DFT results

formula & space group & case & method & cell volume per atom [Å3/atom] & lab value \\
\hline
MnO$_6$SbV & No. 60 & - & r2SCAN+U & 11.0 & volume 11.01 Å³/atom (diffraction) \\
GaO$_4$V & No. 63 & - & LDA & 11.1 & - \\
HgZn4Te5 & I-4m2 & at 8 GPa & Stillinger-Weber (force field) & 26.2 & - \\
AgAl$_2$NaS$_4$ & No. 82 & +2% biaxial strain in the (001) plane & N12 & 21.4 & - \\